Calculated properties

HgMgS2 [P-4m2], -2% uniaxial strain along [001] by MS2 -> V/N 24.2 A^3/atom
altaite (PbTe) by DFT-r2SCAN -> V/N 34.9 A^3/atom; vs measured: volume = 33.90 Å³/atom (diffraction)
AlB2-type B2Y by DFT-PBE -> V/N 12.1 A^3/atom; vs measured: volume = 12.12 Å³/atom (diffraction)
PdSnTe [Pca2_1] by r²SCAN+rVV10 -> V/N 23.3 A^3/atom